First-principles data

Crystal	Symmetry	System	expt.	Method	Remark	Highest optical phonon frequency at Γ [cm⁻¹]
tetragonal Cr$_3$Co$_4$Si	No. 139	-	-	PET-OMat-S (machine-learned potential)	without LO-TO splitting	347
Ti5Ga	Cmmm	+2% uniaxial strain along [001]	-	SevenNet-0 (machine-learned potential)	doubtful: it relaxed to a cell whose proportions differ from the given one's by over 8%; without LO-TO splitting	177
ZnGa2SeS3	P1	-	-	DFT (r2SCAN)	without LO-TO splitting	355
MgRuGa	Pmmm	-	-	HISS	without LO-TO splitting	313
tetragonal NbW$_4$	No. 139	-	-	DFT (PBEsol)	without LO-TO splitting	253
luzonite Ga$_{0.75}$Al$_{0.25}$As	No. 215	-	-	DFT (r2SCAN)	without LO-TO splitting	360
tetragonal MnIn$_2$	No. 123	-	-	optPBE-vdW	without LO-TO splitting	226
ScHfN	P-6m2	-	-	PET-MAD-S 1.6 (machine-learned potential)	without LO-TO splitting	574
ZnSc2S4	Fd-3m	-	-	DFT (r2SCAN)	without LO-TO splitting	379
BaSrCaFeO6	F-43m	-	-	DFT (PBEsol)	without LO-TO splitting	726
tetragonal Mg$_5$Au	No. 123	-	-	hybrid DFT (HSE06)	without LO-TO splitting	247
cubic Y$_2$AuPd	No. 225	-	-	DFT (PBEsol)	without LO-TO splitting	166
HfRuNiAl	F-43m	-	-	vdW-DF3-opt2	without LO-TO splitting	281
rock-salt MgSe	-	-	-	DFT (r2SCAN)	without LO-TO splitting	182
tetragonal InGa$_2$Al$_2$Sb$_5$	No. 119	-	-	PBEsol0	without LO-TO splitting	345
K2IrCl5·H2O	Pnma	-	-	DFT (r2SCAN)	without LO-TO splitting	3434
C4H6O2Te2	P-1	-	-	rVV10	without LO-TO splitting	3064
trigonal In$_3$NAs$_2$	No. 156	+2% biaxial strain in the (10-10) plane	-	DFT (PBEsol)	without LO-TO splitting	470
rhombohedral Ba$_2$PtInO$_6$	No. 166	-	-	DFT (r2SCAN)	has imaginary modes; without LO-TO splitting	740
rhombohedral Ga$_4$Al$_2$BAs$_7$	No. 160	-	-	DFT (r2SCAN)	without LO-TO splitting	633
orthorhombic BaAu$_2$P$_4$	No. 70	+2% biaxial strain in the (010) plane, other dimensions held	-	hybrid DFT (HSE06)	without LO-TO splitting	466
PbGeSi4	Imm2	-	-	DFT (r2SCAN)	without LO-TO splitting	458
tetragonal Fe$_3$Co$_4$Si	No. 123	-	-	PET-OMat-S (machine-learned potential)	without LO-TO splitting	325
tetragonal ReAlPb	No. 107	-	-	DFT (PBEsol)	without LO-TO splitting	319
trigonal CaTaAsO$_6$	No. 163	-	-	DFT (r2SCAN)	without LO-TO splitting	765
tetragonal VWFe$_2$Co$_8$	No. 115	-	-	MACE-MPA-0 (machine-learned potential)	without LO-TO splitting	402
tetragonal NaIn$_3$P$_2$Te$_2$	No. 115	-2% biaxial strain in the (001) plane	-	DFT (r2SCAN)	without LO-TO splitting	321
La4N2Te3	Pnma	-	-	r²SCAN+rVV10	without LO-TO splitting	552
monoclinic I	No. 13	-2% biaxial strain in the (001) plane	unstrained I (Cmce): highest zone-centre phonon = 189.3 cm⁻¹ (Raman spectroscopy)	DFT-LDA	without LO-TO splitting	152
tetragonal Cu$_2$InAlTe$_4$	No. 82	-	-	r²SCAN+rVV10	without LO-TO splitting	303
monoclinic Ga$_2$TiO$_5$	No. 4	-	-	DFT (r2SCAN)	without LO-TO splitting	843
monoclinic KGa(SO$_4$)$_2$	No. 12	-	-	DFT (r2SCAN)	without LO-TO splitting	1294